Simulation summary

PtTe2 (P-3m1) / r²SCAN+D4 / volume 25.1 Å³ per atom; vs experiment: volume 24.43 Å³/atom (diffraction)